* Na2Li2SSe [P4mm, tetragonal]: GGA-PBEsol calculated electronic band gap 2.64 eV
* RaSc2F8 [C2, monoclinic]: r²SCAN hull distance 0.0 meV/atom, atomisation energy per atom 5.73 eV atom⁻¹, ρ 4.56 g cm⁻³, E_form (SOC) -4.228 eV atom⁻¹
* O3-LiMoO2: BEEF-vdW N(E) within ~0.2 eV of EF 0.250 states/eV per atom, mean magnitude of the group velocity on the Fermi surface 6.377 10⁵ m/s
* Y2O2(CN2) [P-3m1, trigonal]: r2SCAN + spin-orbit coupling magnitude of the valence-band spin splitting 0.00 meV, linear-in-k valence-band spin-splitting parameter 0.00 eV Å, conduction-band spin splitting Δc 0.00 meV, spin-splitting parameter α of the conduction band 0.00 eV Å
* BaPdTe [I41md]: r2SCAN+rVV10 and r2SCAN maximum squared thickness-shear coupling factor 2.0 %, max. e31,f (clamped film) 0.43 C/m², maximum harvesting FOM (e31,f)²/(ε_0ε_r) 1.3 GPa
* Sc2TeS2 [Immm, orthorhombic], (011) surface plane: r2SCAN+rVV10 surface ionisation energy 5.76 eV
* NaLu2NbO6 [R3], R3 order with 100% unlike pairs: HSE cell volume per atom 13.3 Å³ per atom
* VGe [P213]: r²SCAN modulus of elasticity in shear 77.5 GPa, Young's modulus of elasticity 201 GPa, lateral contraction ratio ν 0.30, ρ 7.23 g cm⁻³, bulk modulus under hydrostatic loading 168 GPa, AU 0.06
* zinc-blende BP [F-43m, cubic], +3% shear strain between [110] and [001]: PBEsol+D3(BJ) (remark: without LO-TO splitting) highest-frequency Γ mode without LO–TO splitting 843 cm⁻¹ [measured: unstrained BP (zinc blende, F-43m): highest zone-centre phonon 794 cm⁻¹ (300 K, Raman scattering)]
* Sr3Pt2Sn3 [C2/m, monoclinic], tin-119 Mössbauer spectra: r²SCAN site-averaged isomer shift δIS (CaSnO3 or SnO2 reference) 2.05 mm/s
* KNa2AuO2 [Pnnm, orthorhombic]: r²SCAN Au–O nearest-neighbor distance 2.01 angstrom, Na–O nearest-neighbor distance 2.23 angstrom, K–O nearest-neighbor distance 2.81 angstrom
* Y4GaAlO [Cmcm, orthorhombic]: r²SCAN T_lum (film thickness 10 nm) 35 %, bandwidth of hyperbolic dispersion 0.00 eV, ⟨ε2^inter⟩ (800–2500 nm) 32